Simulation summary

film of Ta(110) (Im-3m) on SiSe2(010) (Ibam); r2SCAN+rVV10; minimum distance across the interface d_min: 2.49 angstrom; dipole-induced potential shift at the interface: -0.167 eV
VRh (P4/mmm); r2SCAN+SOC; cell volume per atom: 13.4 Å^3/atom; vs lab value: volume 13.58 Å³/atom (diffraction)
vanadium chromium boride VCrB2 (Amm2); r2SCAN (remark: metallic, and in good metals electrons carry most of the heat); B/G: 1.28; longitudinal elastic wave velocity (vl): 10.1 km/s; shear sound velocity: 6.27 km/s; average sound velocity: 6.92 km/s; Debye temperature (ΘD): 1006 K; theoretical minimum κL: 3.0 W m⁻¹ K⁻¹
Sc-Co-In compound Sc2CoIn (P4/mmm), (001) surface plane, In termination above Sc and, on the other side, Sc termination above Co; r2SCAN; avg. surface energy γs: 1.36 J m-2; mean direction-averaged surface stress (tensile positive): 1.8 N/m
La3Cu2Au (P-3m1); r2SCAN; ⟨V_Bader⟩(La): 23.7 Å³; ⟨V_Bader⟩(Cu): 24.5 Å³; ⟨V_Bader⟩(Au): 31.9 Å³
gadolinium nickel antimonide GdNiSb2 (P4/nmm); r2SCAN; unscreened Drude plasma energy: 3.75 eV; lowest principal unscreened plasma frequency: 2.05 eV; energy of the lowest-lying plasmon: 16.07 eV; plasmonic figure of merit −ε′/ε″ at 633 nm: 0.20; solar absorptance at zero transmittance: 41 %; visible light transmission (VLT) through a 10 nm film: 36 %
InGaP2 (R-3m), (11-20) surface, 9.9 Å film; LDA (remark: doubtful: it includes the strain energy of another functional's geometry); surface energy per unit area: 0.82 J m-2
C2H6CdO6(010) surface (P21/c), HO termination above O, from the bulk band edges; HSE06; conduction band minimum below the vacuum level: 1.56 eV
LaPSeY (R3m); r2SCAN+rVV10; real part of the dielectric function at 633 nm: 3.6; imaginary part of the dielectric constant at a wavelength of 633 nm: 1.1
NiV2O4(SeO3)2 (P-1); r2SCAN+U; bulk modulus K: 70 GPa
X2 phase O5SiY2, O-site N, Wyckoff position 8f (0.09, 0.5, 0.14), at the chemical potential limit most favorable to the defect; r2SCAN with HSE06 band edges; defect formation energy of the +3 charge state for EF at the valence band edge: -1.76 eV; defect formation energy of the +2 charge state for EF at the valence band edge: -1.13 eV; defect formation energy of the 0 charge state for EF at the valence band edge: 2.23 eV; defect formation energy of the -1 charge state for EF at the valence band edge: 4.85 eV
calcium lanthanum platinum oxide CaLa2PtO (P4/mmm); r2SCAN; DOS within ~0.2 eV of EF: 0.675 states/eV per atom; polarization-averaged intraband plasma energy: 4.316 eV; ab-plane unscreened plasma frequency: 4.066 eV; ωp ∥ c: 4.776 eV; ρ × λ (directional average): 13.88 10⁻¹⁶ Ω m²; ab-plane ρ × λ: 15.61 10⁻¹⁶ Ω m²